{"compound": "CaMgAg4", "space_group": "F-43m", "method": "DFT (PBEsol)", "E_f [eV atom⁻¹]": -0.23}
{"compound": "monoclinic C18H10Cl2N2", "space_group": "P2_1/c", "method": "rVV10", "E_f [eV atom⁻¹]": -0.11}
{"compound": "Rb2CrPu3O12", "space_group": "C2/m", "method": "DFT (r2SCAN)", "E_f [eV atom⁻¹]": -2.47}
{"compound": "trigonal Nb2WRuC4", "space_group": "P3m1", "method": "DFT (PBEsol)", "E_f [eV atom⁻¹]": -0.04}
{"compound": "orthorhombic AcPd2Sn2", "space_group": "Fddd", "method": "DFT (r2SCAN)", "E_f [eV atom⁻¹]": -0.80}
{"compound": "hexagonal Zr2N2Te", "space_group": "P6_3/mmc", "method": "hybrid DFT (HSE06)", "E_f [eV atom⁻¹]": -1.58}
{"compound": "TbP", "space_group": "Fm-3m", "method": "DFT (r2SCAN)", "E_f [eV atom⁻¹]": -1.87}
{"compound": "orthorhombic tellurium dioxide", "space_group": "Pmc2_1", "method": "r²SCAN+rVV10", "E_f [eV atom⁻¹]": -1.08, "experiment": "TeO2 (P41212): formation enthalpy -322.6 kJ/mol (298 K)"}
{"compound": "Mg3Pd2Cu", "space_group": "P4/mmm", "method": "DFT (r2SCAN)", "E_f [eV atom⁻¹]": -0.50}
{"compound": "tetragonal diiron arsenide", "space_group": "P4/nmm", "method": "DFT (r2SCAN)", "E_f [eV atom⁻¹]": -0.03}
{"compound": "cubic TaMn2Si", "space_group": "Fm-3m", "method": "hybrid DFT (HSE06)", "remark": "doubtful: it includes the strain energy of another functional's geometry", "E_f [eV atom⁻¹]": 0.31}
{"compound": "monoclinic SrW2O6", "space_group": "C2/m", "method": "r²SCAN+U", "E_f [eV atom⁻¹]": -2.47}
{"compound": "trigonal TaNbS2Se2", "space_group": "P3m1", "method": "r²SCAN+D3(BJ)", "E_f [eV atom⁻¹]": -1.12}
{"compound": "DyFeO3 orthoferrite", "method": "B3LYP", "E_f [eV atom⁻¹]": -2.86, "experiment": "formation enthalpy -1370 kJ/mol, or -2.839 eV/atom (298.15 K, solid-state electrochemical cells and DSC)"}
{"compound": "tetragonal KNaIn2Si2", "space_group": "P4mm", "method": "optB86b-vdW", "E_f [eV atom⁻¹]": 0.03}
{"compound": "trigonal Be4CdZn3Te8", "space_group": "P3m1", "method": "DFT (PBEsol)", "E_f [eV atom⁻¹]": -0.32}
{"compound": "rhombohedral Na3TaSSe3", "space_group": "R3m", "method": "hybrid DFT (HSE06)", "E_f [eV atom⁻¹]": -1.14}
{"compound": "monoclinic TaNi3", "method": "vdW-DF-cx", "E_f [eV atom⁻¹]": -0.39}
{"compound": "Ba2SiP3", "space_group": "Cmce", "method": "r²SCAN+rVV10", "E_f [eV atom⁻¹]": -0.94}
{"compound": "rhombohedral YIn3Te4", "space_group": "R-3m", "method": "r²SCAN+rVV10", "E_f [eV atom⁻¹]": -0.74}
{"compound": "SrCa5O6", "space_group": "C2/m", "method": "DFT (r2SCAN)", "E_f [eV atom⁻¹]": -3.16}
{"compound": "orthorhombic Ba2La2MgTiO8", "space_group": "Cmmm", "method": "hybrid DFT (HSE06)", "E_f [eV atom⁻¹]": -3.17}
{"compound": "tetragonal YPd2Ga2", "space_group": "I4/mmm", "method": "DFT (r2SCAN)", "E_f [eV atom⁻¹]": -0.82}
{"compound": "tetragonal BaSrNi4V4O16", "space_group": "I-4c2", "method": "r²SCAN+U", "E_f [eV atom⁻¹]": -2.30}
{"compound": "monoclinic Y4Bi2PSe", "space_group": "P2/m", "method": "r²SCAN+rVV10", "E_f [eV atom⁻¹]": -1.54}
{"compound": "triclinic C14H12Ag2F6N4S4", "space_group": "P-1", "method": "r²SCAN+D3(BJ)", "E_f [eV atom⁻¹]": -0.37}
{"compound": "tetragonal Rb2PbI2Br2", "space_group": "I4/mmm", "method": "r²SCAN+rVV10", "E_f [eV atom⁻¹]": -1.42}
{"compound": "trigonal HgB2C8As8", "space_group": "P-3m1", "method": "SG4", "remark": "doubtful: it includes the strain energy of another functional's geometry", "E_f [eV atom⁻¹]": 1.46}
{"compound": "phenacite-type germanium nitride", "method": "PBEsol+D3(BJ)", "remark": "doubtful: it includes the strain energy of another functional's geometry", "E_f [eV atom⁻¹]": -0.30, "experiment": "Ge3N4 (phase not stated): formation enthalpy -61.9 kJ/mol, or -0.0917 eV/atom (298 K)"}
{"compound": "orthorhombic Pb2InNpO8", "space_group": "Cmmm", "method": "DFT (r2SCAN)", "E_f [eV atom⁻¹]": -1.80}
{"compound": "orthorhombic Rh2PtCu2Al3", "space_group": "Cmm2", "method": "PET-MAD-S 1.6 (machine-learned potential)", "E_f [eV atom⁻¹]": -0.59}
{"compound": "MoNi3As3", "space_group": "Cm", "method": "r²SCAN+rVV10", "E_f [eV atom⁻¹]": -0.27}